When Cs3H2F in I4/mmm is calculated with DFT-r2SCAN, the E_form is -1.13 eV/atom.

When AlSrSiH in #156 is calculated with DFT-r2SCAN, the √⟨u_c²⟩ of Sr at 298 K is 0.101 Å, the rms displacement of Sr perpendicular to c at 298 K is 0.092 Å, the √⟨u_c²⟩ of Al at 298 K is 0.093 Å, the rms displacement of Al perpendicular to c at 298 K is 0.083 Å, the √⟨u_c²⟩ of Si at 298 K is 0.110 Å and the rms displacement of Si perpendicular to c at 298 K is 0.079 Å.

We ran DFT-r2SCAN on the (11-20) face of Pb2MgSSe2 in #156 (6.1 Å thin film) and found that its CBM depth below vacuum is 3.73 eV.

When Mg14NiCrO16 in P4/mmm is calculated with r2SCAN+U, the free-carrier plasma frequency is 1.27 eV, the root-mean-square Fermi velocity is 4.45 ×10⁵ m/s, the interconnect figure of merit ρλ is 136 ×10⁻¹⁶ Ω m², the lowest free-carrier plasma energy is 0.03 eV, the largest principal plasma frequency is 2.20 eV and the best-axis ρλ is 45.4 ×10⁻¹⁶ Ω m².

When Al4Y2Sr6O15 in #5 is calculated with DFT-r2SCAN, the elastic stiffness constant C44 is 55.7 GPa, the elastic stiffness constant C55 is 67.6 GPa, the elastic stiffness constant C66 is 54.5 GPa, the elastic stiffness constant C15 is -5.6 GPa, the elastic stiffness constant C25 is 3.9 GPa and the elastic stiffness constant C35 is -2.5 GPa.

We ran SevenNet-l3i5 (machine-learned potential) on a neutral Zr_{i} center in ZrSrTeO6 in #149 (27-atom simulation cell, with respect to the elemental phases) and found that its formation energy E_f is -3.88 eV.

When Ni2GeP in #62 is calculated with DFT-r2SCAN, the ρ × λ (worst axis) is 22.9 ×10⁻¹⁶ Ω m².

When CuMgSe2O8 in #14 (calculated at 600 K) is calculated with DFT-r2SCAN, the phonon frequency below which 50% of the heat is carried is 52 1/cm and the phonon frequency below which 90% of the heat is carried is 202 1/cm.

We ran r2SCAN+rVV10 on NbSeCl3 in #13 and found that its shear modulus is 8 GPa and its E is 21 GPa.

We ran r2SCAN+rVV10 on non-crystalline Si0.151C0.849:H (14 at.% H, 2.051 g/cm3) (remark: a learned potential made the glass) and found that its Cahill-Pohl minimum thermal conductivity at 300 K is 1.6 W/(m·K), its Cahill-Pohl lower limit to the thermal conductivity at high T is 2.5 W/(m·K), its longitudinal speed of sound is 9.80 km/s and its transverse acoustic velocity is 5.63 km/s.

When Cr3GeC2 in P63/mmc is calculated with DFT-r2SCAN, the DOS at the Fermi level is 0.65 per eV per atom.

We ran DFT-r2SCAN on Pd2Hf in #70 and found that its λ_ep is 0.114 and its conduction-electron mean free path at 300 K is 23.69 nm.

When Zn15Mn2Y2 in #166 is calculated with DFT-r2SCAN, the largest sphere-integrated spin magnetic moment is 3.79 μB.

We ran r2SCAN+rVV10 on a NbPd3(001)/NaCl(100) junction, fit 2 (remark: this method failed a lab check: work of separation) and found that its work of separation W_sep is 0.568 J/m².

We ran DFT-PBEsol on Hf substituting for Ti in TiV7 in R-3m (1 in 4) and found that its substitution energy is 0.53 eV.

When NiVAs in #189 is calculated with DFT-r2SCAN, the magnetic moment is 0.00 μB per atom.

Measurements on AlScMgO4 (YbFe2O4 type, R-3m) find a refractive index of 1.8409 (single crystal, at 589 nm, in the basal plane, variable angle spectroscopic ellipsometry). When AlScMgO4 in #160 is calculated with G0W0+BSE, the binding energy E_bind of the lowest momentum-direct exciton is 0.998 eV, the energy of the lowest optically active exciton is 5.703 eV and the index of refraction n at a wavelength of 589 nm accounting for electron-hole attraction is 1.836.

When MoLi4O5 in #2 is calculated with DFT-r2SCAN, the elastic stiffness constant C45 is 25.8 GPa, the elastic stiffness constant C46 is 12.2 GPa and the elastic stiffness constant C56 is -0.2 GPa.

When MoInBiO6 in #163 is calculated with r2SCAN shifted to the HSE06 gap, the computed excess of the optical onset over the energy gap is 0.86 eV, the direct absorption edge (α = 10 μm⁻¹) is 2.74 eV, the α_direct at λ = 589 nm is 0.15 per μm and the theoretical maximum power conversion efficiency of a 0.5 μm thick solar cell from direct absorption is 9.1 %.

We ran r2SCAN+rVV10 on P6/mmm ThIr5(10-10) on P-4m2 Si3Ge(210) [diamond structure (310)] (remark: this method failed a lab check: work of separation) and found that its work of separation W_sep is 3.88 J/m².

When Mo6ZrCs8O24 in #12 is calculated with DFT-HSE06, the computed band gap is 5.46 eV.

When VPaRbO4 in #74 is calculated with DFT-HSE06, the largest unsigned sphere-projected magnetic moment among vanadium sites is 2.27 μB.

We ran DFT-r2SCAN on Pd12FeY3 in #123 and found that its volume is 16.5 Å³ per atom.

We ran r2SCAN shifted to the HSE06 gap on OsLi4H6 in #167 and found that its direct absorption edge (α = 1 μm⁻¹) is 4.28 eV, its computed excess of the optical onset over the energy gap is 0.27 eV, its direct absorption edge (α = 10 μm⁻¹) is 4.68 eV, its α_direct at λ = 589 nm is 0.00 per μm and its theoretical maximum power conversion efficiency of a 0.5 μm thick solar cell from direct absorption is 0.0 %.